Measured properties

| compound | conventional cell volume [Å³], measured |
|---|---|
| ScH6Br3N2 (P-1, Z = 4, 293 K, diffraction) | 749 |
| CsHgCl3 (Pm-3m, Z = 1, diffraction) | 161 |
| Sb (R-3m, hexagonal axes, 6 atoms per cell, 298 K) | 181.2 |
| ReO3 (cubic DO9 perovskite-like, Pm-3m, 4 atoms per cell, 12 K, neutron powder diffraction) | 52.73 |
| C3H5O3N9 (P21, 40 atoms per cell, 100 K, diffraction) | 397.9 |
| ScZn (Pm-3m, 2 atoms per cell, diffraction) | 37.6 |
| CeIn3 (Pm-3m, Z = 1, powder, 293 K, measured on cooling, X-ray diffraction) | 103 |
| H4C5N2O2 (P21, Z = 2, 294 K, diffraction) | 264.5 |
| Sb (R-3m, hexagonal axes, 6 atoms per cell) | 181.2 |
| Tm (hcp, P63/mmc, 2 atoms per cell, 293 K) | 60.16 |
| Sm3Ga5O12 (garnet, Ia-3d, Z = 8) | 1924 |
| Fe4InSb12 (filled skutterudite, Im-3, Z = 2, metastable) | 778.9 |